Calculated properties

crystal & space group & system & functional & remark & magnetic moment [μB/atom] & experiment \\
\hline
LiFePuO6 & P42nm & - & r2SCAN+U & - & 0.6 & - \\
YMg3N3 & R-3 & - & r2SCAN & - & 0.0 & - \\
Mo₃S₂Se₄Te₂Ti & P3m1 & - & rev-vdW-DF2 & - & 0.0 & - \\
NiS₄Ta₂ & P-3m1 & 2D sheet, number of layers: 1 & v2-sregTM & - & 0.2 & - \\
ReSeTe₃Ti & P3m1 & - & LDA & doubtful & 0.0 & - \\
Ga4V2O9 & C2/m & - & r2SCAN & - & 0.0 & - \\
CaSi₄Y & P6/mmm & - & PBEsol & - & 0.0 & - \\
Fe3ZnN & R-3m & - & r2SCAN & - & 0.0 & Fe3ZnN (Pm-3m): saturation moment per atom 0.9576 μB (5 K, magnetometry) \\